Computed values

Compound, Symmetry, Case, Theory, Average volume per atom [Å³/atom], measured
beta-PbF₂, -, -, r2SCAN, 17.3, volume 18.02 Å³/atom (diffraction)
Tl₂NpF₆, P4₂/mnm, -, r2SCAN+U, 23.1, -
Ti₆Ga₂C, P4/mmm, -, MACE-MPA-0 (machine-learned potential), 15.0, -
α-As₂Te₃, -, "biaxial ε∥ = -2%, (001) plane", r2SCAN+D3(BJ), 28.4, unstrained As2Te3 (C2/m): volume 28.45 Å³/atom (diffraction)
AuBiS₂, R3̄m, "biaxial ε∥ = -1.5%, (0001) plane", HSE06, 28.2, -
CeSiO₄, I4₁/amd, -, r2SCAN, 12.7, volume 12.49 Å³/atom (diffraction)
Ni₂SbSe₃, R3̄m, -, r2SCAN+rVV10, 19.4, -
Na₂LiInBr₂Cl₄, P1, [100] axis strained uniaxially by +0.8%, PET-OMat-S (machine-learned potential), 27.9, -
K₃LiRhO₄, C2/c, -, r2SCAN, 16.1, -
Nb₄CN₃, Pmm2, -, mBEEF, 10.8, -
Ta5Nb2V, Pbam, -, r2SCAN, 17.6, -
wurtzite-kesterite Cu₂ZnSiS₄, -, "biaxial ε∥ = -4.5%, (001) plane", HSE06, 17.5, "unstrained Cu2ZnSiS4 (Pmn21): volume 18.26 Å³/atom (296 K, diffraction)"